With DFT (r2SCAN), we obtain for cubic CsAu in Pm-3m ([001] axis strained uniaxially by -1.2%) (remark: doubtful) a mean electron effective mass of 0.24 electron masses. With PBEsol+DMFT at 600 K with a fixed double counting, paramagnetic, we obtain for cubic Fe9Ir7 in Pm-3m (double counting: fixed, kelvin: 600) a paramagnet's gap by DMFT of 0.0 eV, a paramagnet's largest lasting local moment along one axis by DMFT of 2.6 μB and a largest instantaneous local moment along one axis by DMFT of 2.79 μB. Calculations on orthorhombic MgBeCl4 in Cmcm with r²SCAN+rVV10 yield a volume of 20.4 Å³ per atom. With hybrid DFT (HSE06), we obtain for CaSiF6 in R-3m a net magnetic moment of 0.00 μB per atom. Calculations on monoclinic CsLiFe2S4 in Cm with DFT (r2SCAN) yield a calculated least direct gap of 1.21 eV. With DFT (r2SCAN), we obtain for tetragonal BaIr2As2 in I4/mmm a net magnetic moment of 0.00 μB per atom. Calculations on rhombohedral AlNbC in R3m with DFT (PBEsol) yield a density of states within about 0.2 eV of the Fermi level of 0.209 states/eV per atom, a mean Fermi velocity of 5.692 10⁵ m/s, a shear modulus (Hill average) of 135.9 GPa, a Young's modulus (Hill average) of 329.8 GPa, an elastic constant C11 of 404.2 GPa and an elastic constant C12 of 104.1 GPa. With DFT (PBEsol), we obtain for tetragonal Al2PAs in P-4m2 (under biaxial strain of +3% in the (001) plane) a volume of 22.2 Å³ per atom. Measurements on MoC (hexagonal) at ambient pressure find a resistivity of 50 μΩ cm. Calculations on gamma-MoC (5 GPa) with DFT (r2SCAN) yield a resistivity at 300 K of 8.0 μΩ cm. Calculations on monoclinic AgAl5 in P2/m with DFT (PBEsol) yield a lowest optical phonon at the zone centre (negative if imaginary) of 75.75 cm⁻¹, an electron-phonon coupling constant λ of 0.471 and an electrons' mean free path at 300 K of 13.06 nm. With r²SCAN linear response, Monte Carlo, we obtain for CsFeZnP2 in I-4m2 a Néel temperature by linear response of 677 K. When ZrRu (Pm-3m) is measured, the volume is 17.16 Å³/atom (diffraction). Calculations on B2 ZrRu with DFT (r2SCAN) yield a volume of 17.3 Å³ per atom. With DFT (PBE), we obtain for orthorhombic Sc2TiB5 in Cmcm a formation energy of -0.82 eV per atom. In the lab, KI (B1, Fm-3m) at ambient pressure shows a density of 3.13 g/cm³. In the lab, KI (rock-salt, Fm-3m) at ambient pressure shows a = 7.07 Å (298 K). With DFT (PBEsol), we obtain for cubic KI in Fm-3m (4 GPa) a lattice constant a of 6.563 Å, a density of 3.901 g/cm³, a mean distance to the nearest neighbour of 3.281 Å, a shortest distance from K to its first shell of neighbours of 3.281 Å, a longest distance from K to its first shell of neighbours of 3.281 Å and a change in volume of -18.12 %. With DFT (r2SCAN), we obtain for AgCu2Ge in Fm-3m a formation energy of 0.15 eV per atom. Calculations on Ge3C in P63mc with GFN1-xTB (tight binding) yield a density of states within about 0.4 eV of the Fermi level of 0.132 states/eV per atom.